Crystal, Space group, System, lab value, Functional, Remark, Volume [Å³/atom]
SbN9, R-3, -, -, PET-OMat-S+D3(BJ) (machine-learned potential), -, 15
Co2Al3, I4/mmm, at 4.5 GPa, -, r²SCAN, -, 12
Sn0.738S0.262O2, P4_2/mnm, chemically disordered alloy, -, r²SCAN, "The cell didn't keep the structure that is given, since its atoms lie 0.29 Å (rms) from their sites, so its values are those of a distorted form; Its mixing energy is beyond any such alloy's, so the calculation probably failed", 12
RhCoTiSi, Cmmm, pressure: 2.5 GPa, -, PBEsol, -, 12
Si5Ge3Sn2, R3m, pressure: 4 GPa, -, rVV10, -, 23
SrBiMnFeO6, R3, -, -, r2SCAN+U, -, 12
BiBa4SbO8, Cmmm, -, -, r²SCAN, -, 18
AlAu3O6, C2/m, -0.5% uniaxial strain along [010], -, PET-OMAD-S (machine-learned potential), -, 12
GaLiS2, I-42d, -, GaLiS2 (Pna21): volume = 19.90 Å³/atom (diffraction), rev-vdW-DF2, -, 20
AuSn4Sb, R-3m, -, -, r2SCAN+SOC, -, 28
Ti2InN, R-3m, -, -, OFR2, -, 14
GeSi8C, R3m, -, -, SevenNet-l3i5 (machine-learned potential), -, 19
Al2GaY5, I4/mcm, -, -, r²SCAN, -, 27
IrFeMoGe, R3m, -, -, PBEsol, -, 14
Ga2MgSr, R3m, -, -, r²SCAN, -, 26
aplowite CoSO4·4H2O, -, -, volume = 8.87 Å³/atom (diffraction), r2SCAN+U+rVV10, -, 8